Simulation summary

Na3CuC4 [R3m] was studied in r2SCAN, where its mass density equals 1.89 g cm⁻³, its signed distance to the hull of all other phases (positive above) equals 266 meV/atom and its E_coh equals 4.43 eV/atom.
Within r2SCAN, LiZn2GaO4 [Pc, No. 7] is found to have a computed minimum vertical gap between the valence and conduction bands of 2.49 eV.
Within optB86b-vdW, HgO2 (mercuric peroxide) [C2/m, No. 12] is found to have a ΔHf of -0.03 eV/atom.
Within optB86b-vdW, BeCdSSe [P3m1, No. 156] is found to have a ΔHf of -0.65 eV/atom.
NaYO2 (sodium yttrium oxide) [R-3m, No. 166] was studied in PBEsol, where its bulk modulus B0 equals 88 GPa.
The (110) surface of MoB4 (molybdenum tetraboride) [Immm, No. 71] (7.6-Å-thick slab) was studied in PBEsol, where its average nearest-neighbor distance equals 1.823 Å, its film thickness (nucleus to nucleus) equals 5.621 Å and its smallest interatomic separation equals 1.677 Å.
Nb2V3Ga [R-3m] was studied in r2SCAN, where its ΔHf equals -0.19 eV/atom.
NdPtSb [P63mc, No. 186] was studied in r2SCAN+rVV10, where its V/N equals 24.0 A^3/atom.
Fe2Co2Ga [R-3m, No. 166] was studied in r2SCAN, where its ΔHf equals -0.18 eV/atom.
SiGe [P-3m1, No. 164] (uniaxial [0001] strain of +1.2%) was studied in PBEsol, where its Debye characteristic temperature from elastic data equals 436.7 K.
Within r2SCAN, Ti2RuAl [P4/mmm] (on the lattice of Ti2RuCu) is found to have a bulk modulus B0 of 204 GPa.
Within PBEsol, ScAlN2 [R-3m] (+0.8% biaxial strain in the (0001) plane) is found to have a V/N of 9.9 A^3/atom.
Li2CaTiO4 [Pmn21, No. 31] was studied in r2SCAN, where its ΔHf equals -2.93 eV/atom.
Hf2SbN2 [P-3m1, No. 164] (wavelength: 633, thickness: 10) was studied in r2SCAN, from the optical spectrum, where its conduction-electron plasma energy equals 4.12 eV.
Within r2SCAN, Zn2TiON2 [Cmc21] is found to have a V/N of 12.1 A^3/atom.
Measurements on HfB2 (P6/mmm) find a volume of 9.90 Å³/atom (diffraction). AlB2-type hafnium diboride was studied in r2SCAN, where its V/N equals 9.9 A^3/atom.